We ran PET-OMAD-S (machine-learned potential) on SrZn2N2 (space group P-3m1) and found that its bulk modulus is 120 GPa.
When BaAgSF (space group P4/nmm, no. 129) is calculated with PET-OMAD-S (machine-learned potential), the bulk modulus is 57 GPa.
We ran r2SCAN on FeRuP (space group Pnma, no. 62) and found that its bulk modulus is 215 GPa.
When rock salt KF is calculated with LDA, the bulk modulus is 44 GPa. Measurements on it find a bulk modulus of 30.5 GPa (NaCl structure, 298 K, adiabatic).
We ran r2SCAN on PbF3 (space group R-3) and found that its bulk modulus is 9 GPa.
When ScYGaN3 (space group P3m1, no. 156) is calculated with PET-OMAD-S (machine-learned potential), the bulk modulus is 187 GPa.
We ran r²SCAN+rVV10 on Ag3AuTe2 (space group P21, no. 4) and found that its bulk modulus is 40 GPa. Experimentally, Ag3AuTe2 (cubic petzite, I4132) has a bulk modulus of 52 GPa (powder, high-pressure XRD).
When PbF4 (space group I41/amd, no. 141) is calculated with r2SCAN, the bulk modulus is 60 GPa.
We ran PET-OMAD-S (machine-learned potential) on Nb2BAs (space group P63/mmc) and found that its bulk modulus is 181 GPa.
We ran r2SCAN on ordered Nb0.5Ta0.5C (space group P4/nmm, no. 129) and found that its bulk modulus is 326 GPa.
When LiBa2AuO4 (space group P4/mmm, no. 123) is calculated with r2SCAN, the bulk modulus is 87 GPa.
We ran PBEsol on NaSbN2 (space group R-3m, no. 166) and found that its bulk modulus is 108 GPa.
When Li2PtGa (space group F-43m, no. 216) is calculated with PET-OMAD-S (machine-learned potential), the bulk modulus is 87 GPa.
When Sr2PbO3 (space group Immm) is calculated with PBEsol, the bulk modulus is 76 GPa.
We ran PET-OMAD-S (machine-learned potential) on heazlewoodite (Ni3S2) and found that its bulk modulus is 143 GPa.
We ran r2SCAN on NaLuCr2O8 (space group I-4, no. 82) and found that its bulk modulus is 96 GPa.
We ran PBEsol on B2 MgAg and found that its bulk modulus is 72 GPa. Experimentally, it has a bulk modulus of 68.6 GPa (beta', single crystal, 77 K, from single-crystal elastic constants).
When Ni3GaSb (space group P-6m2) is calculated with r2SCAN, the bulk modulus is 159 GPa.
We ran PBE on ReCo (space group Pmma, no. 51) and found that its bulk modulus is 322 GPa.
We ran r2SCAN on ScCr2B4 (space group Immm, no. 71) (spin-unpolarized) and found that its bulk modulus is 255 GPa.
When Ir2P (space group Fm-3m, no. 225) is calculated with PBE, the bulk modulus is 280 GPa. In experiments on Ir2P (Fm-3m), the bulk modulus is 306 GPa (cubic anti-fluorite (CaF2-type), 300 K, synchrotron powder XRD in diamond anvil cell).
When ZrPtGe (space group F-43m) is calculated with PBEsol, the bulk modulus is 157 GPa.
We ran PBEsol on wurtzite GaN (space group P63mc, no. 186) (under biaxial strain of -3% in the (0001) plane) and found that its bulk modulus is 228 GPa. Experimentally, unstrained GaN (hexagonal, P63mc) has a bulk modulus of 210 GPa (Voigt average of measured single-crystal stiffnesses).
We ran PET-OMat-S (machine-learned potential) on HfTiN (space group Pmn21, no. 31) and found that its bulk modulus is 188 GPa.
We ran PBEsol on wurtzite SiC (under biaxial strain of +0.5% in the (10-10) plane) and found that its bulk modulus is 215 GPa. In experiments on unstrained SiC (phase not stated), the bulk modulus is 224 GPa.
We ran PBEsol on hexagonal CdTe (pressure: 3 GPa) and found that its bulk modulus is 55 GPa. Experimentally, CdTe (zincblende, F-43m) at ambient pressure has a bulk modulus of 42 GPa.
When CeIr2Si2 (space group I4/mmm) is calculated with PBE, the bulk modulus is 167 GPa.
We ran r²SCAN+rVV10 on ordered ZnI1.5Br0.5 (space group C2, no. 5) and found that its bulk modulus is 14 GPa.
When Al3PAs2 (space group P3m1, no. 156) is calculated with PET-OMAD-S (machine-learned potential), the bulk modulus is 72 GPa.
When Li3NbO4 (space group Cmcm, no. 63) is calculated with r2SCAN, the bulk modulus is 61 GPa.
When ordered Cd0.5Zn0.5Se (space group R3m, no. 160) is calculated with PBEsol, the bulk modulus is 57 GPa.
When ordered Ga0.5Al0.5P (space group P-4m2, no. 115) (under biaxial strain of +3.6% in the (110) plane) is calculated with PBEsol, the bulk modulus is 74 GPa.